First-principles data

RuFeCa3S8 (space group R3m) | r2SCAN | ΔH_f -0.98 eV atom⁻¹
Al2Pt5Y (space group I4/mmm) | PBEsol | volume per atom 15.5 Å3/atom
Pt3Se4 (space group Fd-3m) | r2SCAN | plasma energy ħω_p 2.22 eV | rms electron group velocity at E_F 3.86 ×10⁵ m/s | interconnect figure of merit ρλ 41.1 ×10⁻¹⁶ Ω m²
Sc6C2Sb3 (space group I4/mmm) | r2SCAN | DOS at E_F 0.36 per eV per atom
NaCl-type terbium mononitride | RPBE | ΔH_f -1.47 eV atom⁻¹ [experiment: formation enthalpy -350 kJ/mol (powder, 298 K, oxide melt solution calorimetry)]
BaGe (space group Cmcm) | r2SCAN | phonon energy ħω below which 50% of the resistivity ρ(77 K) arises 11 meV
AlCoNd3S7 (space group P63) | r²SCAN shifted to the HSE06 gap (remark: 4f levels left out) | calculated onset energy in excess of the band gap E_g 0.20 eV | photon energy hν at the 10 per micron onset of direct absorption 3.97 eV | linear absorption coefficient (direct transitions, 589 nm) 0.67 per μm | η_max of an ideal 0.5 μm thick solar cell (direct transitions only) 17.2 %
Cs2KCeBr6 (space group Fm-3m) | r²SCAN+U | highest Br NQR frequency 13.5 MHz